| Crystal | Symmetry | Case | Theory | Remark | Result | experimental value |
|---|---|---|---|---|---|---|
| KNaCa2Cl6 | R3 | - | r²SCAN+rVV10 | - | mean Bader basin volume (K) 21.3 Å³; mean Bader basin volume (Na) 9.8 Å³; mean Bader basin volume (Ca) 13.1 Å³; mean Bader basin volume (Cl) 35.8 Å³ | - |
| ErMn2 | P63/mmc | - | r²SCAN | - | permittivity at 633 nm (ε1) -1.6; permittivity at 633 nm (ε2) 17 | - |
| As1 Ba2 Mg1 Sb1 | Cmc2₁, No. 36 | hole carriers | r²SCAN + spin-orbit coupling | The undoped crystal's own electrons and holes change the coefficient by 10 μV/K or more up to 10¹⁸ per cm³ at 900 K, and the second set's often at heavier doping and lower temperature too. Those values hang on the gap, and on giving electrons and holes the same relaxation time. r2SCAN usually makes a gap too narrow. HSE06 gives these bands a gap of 1.24 eV | Seebeck coefficient at 300 K (doping 1e+18 per cm³) 430 μV/K; Seebeck coefficient at 300 K (doping 1e+19 per cm³) 245 μV/K; Seebeck coefficient at 300 K (doping 1e+20 per cm³) 114 μV/K; Seebeck coefficient at 300 K (doping 1e+21 per cm³) 32 μV/K | - |
| Zn2MnSnO6 | P-31c | - | r²SCAN+U+rVV10 | - | largest atomic moment 2.60 μB; magnetisation 0.00 T; lead of parallel spins over the best other order -3 meV per magnetic atom | - |
| Al1 Ba5 I4 | I4/m, No. 87 | - | r²SCAN | - | formation energy -1.3 eV/atom | - |
| P63mc ZnO(10-10) on 4H SiC(11-20) | - | - | r²SCAN+rVV10 | - | work of separation 2.80 J/m²; shortest distance across 1.70 Å; interface dipole -1.37 eV | - |
| Ca5Pt2Au | I4/mcm | - | r²SCAN | - | absorption of a small sphere in water (400 to 700 nm) 35 μm²/μm³; absorption of a small sphere in water (700 to 1350 nm) 6.7 μm²/μm³ | - |
| Ge1 Ir2 La1 Si1 | I2₁2₁2₁, No. 24 | - | r²SCAN | - | volume 18 Å³/atom | - |
| Au4 Cu2 Ge1 | Cmmm, No. 65 | - | r²SCAN | - | resistivity times mean free path along worst axis 18.9 ×10⁻¹⁶ Ω m² | - |
| Mg1 Ni9 Ta2 | P4/mmm, No. 123 | - | r²SCAN | - | volume 12 Å³/atom | - |
| CdTe(110) with a ZrTe₃(001) overlayer | - | - | r²SCAN+rVV10 | - | shortest distance across 3.68 Å; interface dipole 0.01 eV | - |
| Cs2 F4 O1 Po1 | Cmcm, No. 63 | - | r²SCAN | - | electron density of states mass 3.8 m_e; effective density of conduction states at 300 K 1.9e+20 per cm³; distance to the next conduction band 0.00 eV; hole mass 11 m_e; hole density of states mass 17 m_e; effective density of valence states at 300 K 1.8e+21 per cm³ | - |
| La3 N3 Ni2 P2 | I4/mmm, No. 139 | (100) face, 7.5 Å film | SevenNet-0 (machine-learned potential) | - | surface energy 0.9 J/m2 | - |
| alpha-Ti₃C₂Si | - | at 3 GPa | HSE | - | calculated band gap 0.0 eV | Ti3C2Si (P63/mmc) at ambient pressure: band gap = 0 eV (a metal, no gap) |
| Ba6Bi2O11 | P1 | - | r²SCAN | - | density 6.39 g/cm³; energy above competing phases -5 meV/atom; cohesive energy 4.79 eV/atom | - |
| C₈H₈Cl₂CoN₄S₂ | C2/c, No. 15 | - | r²SCAN+rVV10 | - | electrons per atom (filled shells, H 1s) 0.6; band centre from the valence band top (filled shells, H 1s) -7.12 eV; electrons per atom (filled shells, S 3p) 4.3; band centre from the valence band top (filled shells, S 3p) -1.76 eV; electrons per atom (filled shells, Cl 3p) 5.6; band centre from the valence band top (filled shells, Cl 3p) -2.36 eV | - |